Computed values

## AgCuCl2 (P4/mmm)
PW91 results
volume: 20 Å³ per atom

## monoclinic Al4ZrBaSi4 (P2/m)
vdW-DF-C09 results
volume: 21 Å³ per atom

## tetragonal Hg2Pd3Na3 (I-42d)
r2SCAN meta-GGA results
volume: 18 Å³ per atom

## chalcopyrite copper indium diselenide (I-42d)
PBEsol+D3 results
volume: 24 Å³ per atom
expt.: volume = 24.26 Å³/atom (diffraction)

## NaGdTi2O6 (Pmn21)
r2SCAN+U results
volume: 11 Å³ per atom

## orthorhombic AlGaN2 (Pmc2_1)
r2SCAN meta-GGA results
volume: 11 Å³ per atom

## orthorhombic Bi3SnMn4 (Pmm2)
r2SCAN meta-GGA results
volume: 23 Å³ per atom

## monoclinic NbP4 (C2/c)
r2SCAN meta-GGA results
volume: 17 Å³ per atom

## cubic Cu4HfLi (F-43m)
r2SCAN meta-GGA results
volume: 14 Å³ per atom

## tetragonal Mn2BaSiP (I4mm)
r2SCAN meta-GGA results
volume: 21 Å³ per atom

## orthorhombic TiI2F2 (Immm)
r2SCAN+D4 results
volume: 27 Å³ per atom

## tetragonal Sn6Ni2Co (I4/mmm)
PET-OMat-S (machine-learned potential) results
volume: 20 Å³ per atom

## A15 RhV3
DFT-LDA results
volume: 13 Å³ per atom
expt.: volume = 13.54 Å³/atom (diffraction)

## TlYS2 (R-3m)
WC results
volume: 25 Å³ per atom

## orthorhombic Sn3Sc5 (Pbam)
r2SCAN meta-GGA results
volume: 24 Å³ per atom
expt.: Sn3Sc5 (P63/mcm): volume = 22.85 Å³/atom (diffraction)

## tetragonal As2O3Te2Cl8 (I4_1/amd)
r2SCAN+rVV10 results
volume: 26 Å³ per atom

## Li3Cu4CoO8 (C2/m)
r2SCAN meta-GGA results
volume: 9 Å³ per atom

## GaAlAsSb (R3m)
PET-MAD-S 1.6+D3(BJ) (machine-learned potential) results
volume: 25 Å³ per atom

## rhombohedral Bi2B2O3Te3 (R32)
r2SCAN+rVV10 results
volume: 23 Å³ per atom

## rhombohedral Mg2CuLiN2 (R3m)
r2SCAN meta-GGA results
volume: 11 Å³ per atom

## Ta3S2 (P2/c)
r2SCAN meta-GGA results
volume: 18 Å³ per atom
expt.: Ta3S2 (Aem2): volume = 18.05 Å³/atom (diffraction)

## cubic potassium auride (KAu) (Fm-3m)
rev-vdW-DF2 results
volume: 37 Å³ per atom

## cubic MgCaK2F6 (Fm-3m)
r2SCAN meta-GGA results
volume: 15 Å³ per atom

## cubic In3La (Pm-3m)
DFT (PBEsol) results
volume: 26 Å³ per atom